[r²SCAN] Zr/Si(110) metal-semiconductor junction: interfacial energy = -1.91 J m-2
[rev-vdW-DF2] rutile hafnium dioxide: atomic volume = 12 Å3/atom [measured: HfO2 (P21/c): volume 11.53 Å³/atom (diffraction)]